Tables give the first ionization energy of niobium (Nb) as 6.76 eV. For molybdenum (Mo), the first ionization energy is 7.09 eV.